Calculations on monoclinic HfZrVS6 (Cm, no. 8) (magnetic moments reversed on every other (010) plane) with HSE06+D3(BJ) yield a magnetization M of 0.0 μB per atom.
Calculations on rock-salt baria (Fm-3m, no. 225) with r2SCAN, harmonic yield a frequency of the lowest-lying optic mode at the Brillouin-zone centre (r²SCAN, imaginary taken as negative) of 103 cm-1, an ω_max(Γ) (r2SCAN, no LO-TO splitting) of 103 cm-1, a minimum r2SCAN phonon frequency at cell-doubling zone-boundary points (negative if imaginary) of 60 cm-1, a largest-magnitude imaginary frequency in the r2SCAN phonon spectrum (shown as negative, 0 if none) of 0 cm-1, a highest phonon frequency calculated with r2SCAN of 404 cm-1 and an average phonon frequency (r2SCAN) of 159 cm-1. Experiment gives it a highest zone-centre phonon of 146 cm⁻¹ (infrared TO mode).
Calculations on MgTaRuPt (F-43m) with HSE yield a theoretical band gap of 0.0 eV.
With r²SCAN, we obtain for orthorhombic YMnC2 (Pnma, no. 62) a crystal density of 5.82 g/cm^3, an energy relative to competing phases of 237 meV/atom, a cohesive energy per atom of 5.77 eV/atom and a DOS at E_F of 0.26 per eV per atom.
Calculations on orthorhombic SrPtAl4 (Cmcm, no. 63) with r²SCAN yield a first-neighbor distance r(Pt–Al) of 2.44 Å, a nearest-neighbour spacing d(Al–Al) of 2.68 Å and a first-neighbor distance r(Sr–Al) of 3.12 Å.
Calculations on monoclinic AgCu2PdF8 (C2/m, no. 12) with r2SCAN+U yield a magnetic polarization J of 0.057 T and a spin polarization ratio at the Fermi level of 16 %.
With r2SCAN with HSE06 band edges, we obtain for Si replacing Ti in baddeleyite-type titanium(IV) oxide (P2_1/c, no. 14) an unpaired-electron count n_unp at a net charge of +1 of 1 and an unpaired-electron count n_unp at a net charge of 0 of 0.00.
With r2SCAN+SOC, we obtain for orthorhombic Ta4PdPt5 (Amm2, no. 38) a near-Fermi-level density of states (DOS, window half-width ≈ 0.4 eV) of 0.573 states/eV per atom and an alloy formation enthalpy from the I4/mmm parent compounds Ta2Pd3 and Ta2Pt3 of -19.78 meV/atom.
Calculations on ZrPd3Au2 (Cmmm) (-2% biaxial strain in the (001) plane) with OFR2 yield a theoretical band gap of 0.0 eV.
Calculations on rhombohedral ZnPtO3 (R-3, no. 148) with r²SCAN yield a first moment of the normalized zinc partial phonon density of states of 170 cm-1, a first moment of the normalized platinum partial phonon density of states of 202 cm-1 and a first moment of the normalized oxygen partial phonon density of states of 488 cm-1.
With r²SCAN, we obtain for cubic Li15Au4 (I-43d, no. 220) a theoretical band gap of 0.0 eV.
Calculations on tetragonal Fe4Al3Ge (P4/mmm, no. 123) with PET-OMat-S (machine-learned potential) yield a lowest zone-center optical phonon frequency (negative if imaginary) of 115.2 cm-1.
Calculations on rhombohedral tellurium (R-3, no. 148) (pressurized to 0.5 GPa) with r²SCAN yield a lowest zone-center optical phonon frequency (negative if imaginary) of 63.04 cm-1.
With r²SCAN, we obtain for the (010) surface of La2SiO4Se (Pbcm) (ending in La over 2 O) a theoretical surface gap of 2.11 eV.
With r²SCAN, we obtain for orthorhombic Dy3Pd2Ga9 (Immm, no. 71) a ħω_p (intraband, unscreened) of 2.87 eV, a minimum Drude plasma frequency over polarization directions of 2.59 eV, an energy of the lowest plasmon mode of 14.64 eV, a solar absorptance of an opaque sample of 40 %, a visible transmittance T_vis at a film thickness of 10 nm of 14 % and a hyperbolic bandwidth of 0.00 eV.
With r²SCAN, we obtain for orthorhombic ScAuAl2 (Cmcm, no. 63) a volume-specific absorption cross-section σ_abs/V of a small sphere in H₂O (400–700 nm) of 13 μm²/μm³ and a volume-specific absorption cross-section σ_abs/V of a small sphere in H₂O (700–1350 nm) of 4.0 μm²/μm³.
Calculations on orthorhombic Mo2CoPt (Pmmm, no. 47) with r²SCAN yield a (ρλ)_max (worst transport axis) of 20.6 ×10⁻¹⁶ Ω m².
Calculations on tetragonal MnFe2Pt (I4/mmm, no. 139) with r²SCAN yield an imaginary part of the interband dielectric function at 0.5 eV of 26, an imaginary part of the interband dielectric function at 0.75 eV of 23, an imaginary part of the interband dielectric function at 1 eV of 26, an imaginary part of the interband dielectric function at 1.25 eV of 28, an imaginary part of the interband dielectric function at 1.5 eV of 34 and an imaginary part of the interband dielectric function at 2 eV of 27.
With HSE, we obtain for a (110)-oriented tetragonal VAu3 surface (P4/nmm, no. 129) (film 11.0 angstroms in thickness) a near-Fermi-level density of states (DOS, window half-width ≈ 0.2 eV) of 0.368 states/eV per atom.
Calculations on trigonal lithium silicofluoride (P321, no. 150) with GGA-PBEsol yield a ΔE_f of -3.2 eV/atom. Experimentally, it has a formation enthalpy of -2880 kJ/mol (298.15 K).
With r2SCAN+rVV10, from the optical spectrum, we obtain for ScZr2N3 (P63/mmc) an ω_p,intra of 4.81 eV.
Calculations on monoclinic FrPdPo (C2/m, no. 12) with r2SCAN+rVV10 yield a Pd-4d N(E_F) per eV per Pd atom of 0.40 and a Po-6p N(E_F) per eV per Po atom of 0.54.
Calculations on triclinic YFeW2O8 (P-1, no. 2) (temp. 600 K) with r2SCAN+U yield a force from third-order IFCs as % of that from second-order IFCs at classical thermal displacements of 21, a percentage of the inverse lifetime of heat-carrying phonons due to four-phonon collisions of 12 and a wave-like tunneling share of κ_L in percent of 38.
Calculations on a (30-31)-oriented hexagonal Ti6ZnGa surface (P-6m2, no. 187) with r²SCAN yield a surface energy σ of 1.9 J m-2.
Calculations on Ba2MgZrS5 (Cmc21) with r2SCAN+rVV10 yield a vibrational Helmholtz energy A_vib at 50 K of 34 meV/atom, a vibrational Helmholtz energy A_vib at 100 K of 31 meV/atom, a vibrational Helmholtz energy A_vib at 200 K of 12 meV/atom, a vibrational Helmholtz energy A_vib at 298 K of -16 meV/atom, a vibrational Helmholtz energy A_vib at 600 K of -146 meV/atom and a vibrational Helmholtz energy A_vib at 1000 K of -377 meV/atom.
With r²SCAN, we obtain for monoclinic Sc5NbGa6 (C2/m, no. 12) a modulus of elasticity in shear of 47.8 GPa, an E of 122 GPa, a transverse contraction ratio of 0.28, a crystal density of 5.63 g/cm^3, a bulk modulus of 90.7 GPa and a universal anisotropy index (5G_V/G_R + K_V/K_R − 6) of 1.5.
Calculations on trigonal TiMnTe4 (P-3m1, no. 164) (+3% (0001) biaxial strain) with BEEF-vdW yield a volume of 29 Å3/atom.
Calculations on orthorhombic Sc6Ni2As (Immm, no. 71) with r²SCAN yield a Drude plasma energy ħΩ_p of 1.41 eV, a Fermi velocity v_F (rms) of 1.34 ×10⁵ m/s, an interconnect figure of merit ρλ of 37.6 ×10⁻¹⁶ Ω m², a minimum plasma energy ħω_p of 1.30 eV, a largest intraband plasma frequency of 1.55 eV and a resistivity × MFP along the best axis of 31.7 ×10⁻¹⁶ Ω m².
Calculations on cubic PtAg7 (Fm-3m, no. 225) with r²SCAN yield a phonon cutoff energy of 22 meV.
With HSE06 + spin-orbit coupling, we obtain for electrons in MgInAlF6 (P312) a peak τ-scaled power factor σS²/τ at 300 K of 13 ×10¹⁰ W/(m K² s), a peak τ-scaled power factor σS²/τ at 600 K of 33 ×10¹⁰ W/(m K² s) and a peak τ-scaled power factor σS²/τ at 900 K of 49 ×10¹⁰ W/(m K² s).
Calculations on the In0.4375Ga0.5625P/In0.3125Ga0.6875P heterojunction, pseudomorphic on GaAs(001) with HSE06 + spin-orbit coupling yield a CBO (In0.3125Ga0.6875P relative to In0.4375Ga0.5625P) of 0.075 eV, a VBO (In0.4375Ga0.5625P relative to In0.3125Ga0.6875P) of -0.070 eV, a theoretical band gap E_g of In0.4375Ga0.5625P of 1.955 eV and a theoretical band gap E_g of In0.3125Ga0.6875P of 1.960 eV.
Calculations on Nb replacing Bi in trigonal Bi4GeS7 (P-3m1, no. 164) with the study of a defect in HSE06 (in r2SCAN+rVV10's lattice) yield a HSE06 energy separation between the deepest defect level and the nearest band edge of 0.01 eV.